First-principles data

* Sc7V9O24 in No. 1: r2SCAN+U+rVV10 maximum local magnetic moment 1.57 μ_B, μ_0M_s 0.48 T, energetic preference for ferromagnetism over the lowest-lying alternative ordering 1 meV per magnetic atom
* Ca3Mo2O7 in Cc: r2SCAN+U+rVV10 maximum local magnetic moment 1.04 μ_B, μ_0M_s 0.00 T, energetic preference for ferromagnetism over the lowest-lying alternative ordering -41 meV per magnetic atom
* KFeO2 in No. 146: HSE06 maximum local magnetic moment 3.75 μ_B, μ_0M_s 0.00 T, energetic preference for ferromagnetism over the lowest-lying alternative ordering -251 meV per magnetic atom; vs measured: KFeO2 (Pbca): ordered moment 3.91 μB (for Fe)
* Mn2O(AsO4) in C2/c: r2SCAN maximum local magnetic moment 4.12 μ_B, μ_0M_s 0.00 T, energetic preference for ferromagnetism over the lowest-lying alternative ordering -39 meV per magnetic atom